Computed values

crystal & space group & system & theory & remark & result & lab value \\
\hline
Sr2TiRuO6 & I4/m & - & r2SCAN & - & ⟨q_Bader⟩(Sr) 1.63 e; ⟨q_Bader⟩(Ti) 2.28 e; ⟨q_Bader⟩(Ru) 1.89 e; ⟨q_Bader⟩(O) -1.24 e & - \\
(0 0 1) β-molybdenum monoboride surface & Cmcm & MoB termination above MoB & r2SCAN & - & workfunction 4.2 eV & - \\
InSbO3 & R3m & at 6 GPa & HSE06+BSE & - & binding energy of the lowest zero-momentum exciton 0.423 eV; lowest optically allowed excitonic transition energy 4.508 eV; refractive index at λ = 589 nm from the Bethe–Salpeter equation 2.266 & - \\
MgCd2S2Se & I-4m2 & - & PET-OMAD-S (machine-learned potential) & - & isotropic shear modulus μ (Hill approximation) 15.91 GPa; Hill-averaged Young's modulus 43.56 GPa; elastic stiffness coefficient c11 82.96 GPa; elastic stiffness coefficient c12 36.09 GPa; elastic stiffness coefficient c13 49.28 GPa; elastic stiffness coefficient c33 64.11 GPa & - \\
ZnHgTi2O6 & R3 & - & SCAN+rVV10 & - & calculated energy gap 2.8 eV & - \\
AgSc5Te8 & F-43m & - & r2SCAN+rVV10 & - & E_above_hull 65 meV per atom; cohesive energy 4.39 eV per atom; crystallographic density D_x 5.12 g/cc; ΔH_f (incl. SOC) -1.222 eV per atom & - \\
stibivanite-2O (VSb2O5) & - & - & r2SCAN+U & - & electron occupation of the 3d subshell per vanadium atom 3.1; V 3d-band center vs. VBM (occupied states) -3.09 eV; electron occupation of the 5s subshell per antimony atom 1.5; Sb 5s-band center vs. VBM (occupied states) -6.97 eV; electron occupation of the 5p subshell per antimony atom 1.5; Sb 5p-band center vs. VBM (occupied states) -4.50 eV & - \\
Zr5S4 & I4/m & - & r2SCAN & - & G-modulus 23.1 GPa; elastic modulus (E) 64.2 GPa; ν 0.39; crystallographic density D_x 5.24 g/cc; K 94.5 GPa; A_U 29 & - \\
ScNi4Al & Cmmm & - & PBEsol & - & atomic volume 13 Å^3/atom & - \\
film of MgGeP2(001) (I-42d) on AlInP2(001) (P-4m2) [zincblende (100)], fit 2 & - & - & r2SCAN+rVV10 & not checked against measurements & valence band offset of MgGeP2 with respect to AlInP2 0.03 eV; conduction band offset of MgGeP2 with respect to AlInP2 -0.09 eV & - \\
lithium manganese(II) phosphate (LiMnPO4) & Cmcm & - & r2SCAN+U shifted to the HSE06 gap & - & refractive index along the a axis at 589 nm 1.71; index of refraction along b at a wavelength of 589 nm 1.72; n_c(589 nm) 1.70 & LiMnPO4 (lithiophilite, Pnma): refractive index 1.666 (at 589 nm, middle principal value); LiMnPO4 (lithiophilite, olivine type, Pnma): refractive index 1.669 (at 589 nm, least principal value, natural mineral) \\
LaTiN2 & P4/nmm & - & r2SCAN & - & total magnetic moment per atom 0.0 μB/atom & - \\
Cs2Cu2ThTe4 & C2/m & - & r2SCAN+rVV10 & - & E_form -1.0 eV per atom & - \\
Pt2Cu5Ge & Pbam & - & r2SCAN & - & V_zz(Ge) 7.20 ×10²¹ V/m²; Ge quadrupolar asymmetry parameter η_Q 0.16; magnitude of e²qQ/h at the Ge site 34.1 MHz; max. NQR freq. (Ge) 5.68 MHz & - \\
Li2MgBrCl3 & Amm2 & - & HSE06 & - & highest zone-center phonon frequency of the computed cell 368.1 cm^-1; mixing energy relative to Li2MgBr4 and Li2MgCl4 in the Cmmm structure 6.366 meV per atom & - \\
SrSbF5 & Pbcm & - & r2SCAN & - & highest LO frequency of the IR-active modes 553 cm^-1 & - \\
Sr2ZnZrS5 & Cmc2_1 & - & r2SCAN & - & dimensionless Fröhlich coupling strength for electrons 2.35; polaron binding energy E_pol (electron) 73 meV; electron polaron mass 1.1 mₑ; hole–LO-phonon Fröhlich coupling α_h 2.54; hole-polaron binding energy E_b 80 meV; hole-polaron mass m_pol 1.5 mₑ & - \\
BaCa2Au2 & I4/mmm & - & r2SCAN & - & imaginary part of the interband dielectric function at 0.5 eV 42; imaginary part of the interband dielectric function at 0.75 eV 42; imaginary part of the interband dielectric function at 1 eV 38; imaginary part of the interband dielectric function at 1.25 eV 31; imaginary part of the interband dielectric function at 1.5 eV 21; imaginary part of the interband dielectric function at 2 eV 7.5 & - \\
Nb5As2P3 & P-6m2 & - & PET-OMat-S (machine-learned potential) & - & atomic volume 17 Å^3/atom & - \\
V2ZnC & P63/mmc & - & r2SCAN & - & magnitude of e²qQ/h at the Zn site 20.2 MHz; max. NQR freq. (Zn) 6.05 MHz; V_zz(C) 0.19 ×10²¹ V/m²; C quadrupolar asymmetry parameter η_Q 0.00 & - \\
rhodochrosite (MnCO3) & R-3c & at 300 K & r2SCAN+U & - & size of cubic forces relative to harmonic forces in per cent for classical thermal motion 13; 4ph percentage of the scattering rate of heat-carrying modes 10; percentage contribution of tunneling to thermal conductivity 6 & - \\
Ca6SnSiO2 & P4/mmm & 33% unlike-species pairs, P4/mmm ordering & revPBE0 & doubtful: it includes the strain energy of another functional's geometry & energy relative to the Fm-3m ordering -4.466 meV per atom & - \\
Sr3Au3Zn2 & Cmcm & - & r2SCAN & - & resistivity–mean free path product along the worst axis 31.9 ×10⁻¹⁶ Ω m² & - \\
La2GaSi3 & Imm2 & - & r2SCAN & - & C44 51.5 GPa; C55 60.1 GPa; C66 57.8 GPa & - \\
Mg5FeNi2O8 & P4/mmm & - & PBEsol & not the ground state & elastic stiffness coefficient c13 104.3 GPa; elastic stiffness coefficient c33 267.9 GPa; elastic stiffness coefficient c44 103.9 GPa; maximum spin magnetic moment on a single atom 3.439 μB; Poisson's ratio (Voigt–Reuss–Hill average) 0.246; polycrystalline P-wave velocity 7.684 km s⁻¹ & - \\
zirconium(III) nitride (ZrN) & P6_3/mmc & (20-21)-oriented surface & LDA & - & specific surface energy 2.5 J/m2 & - \\
RuPS & P2_1/c & at a temperature of 300 K & r2SCAN & - & size of cubic forces relative to harmonic forces in per cent for classical thermal motion 10; 4ph percentage of the scattering rate of heat-carrying modes 1; percentage contribution of tunneling to thermal conductivity 0.00 & - \\
LiGa3Al2Te2Se6 & C2 & - & HSE06 & - & calculated smallest direct band-gap energy E_g,dir 1.89 eV; calculated energy gap including spin-orbit interaction 1.75 eV & - \\
film of Ga2AsP(100) (P-4m2) [zincblende (110)] on Si3Ge(112) (P-4m2) [diamond structure (110)], fit 2 & - & - & HSE06 & not checked against measurements & valence band offset of Ga2AsP with respect to Si3Ge -0.32 eV; conduction band offset of Ga2AsP with respect to Si3Ge 0.60 eV & - \\
KTiVCl6 & C2/c & - & HSE06 & - & magnitude of the largest V magnetic moment within atomic spheres 2.49 μB; magnitude of the largest Ti magnetic moment within atomic spheres 0.84 μB & - \\
protoenstatite (magnesium metasilicate) & - & - & r2SCAN & - & atomic volume 11 Å^3/atom & volume 11.19 Å³/atom (diffraction) \\
Y8SnAs3Te4 & R-3m & - & r2SCAN+rVV10 & - & ε′(633 nm) 5.9; ε_2 at 633 nm 6.8 & - \\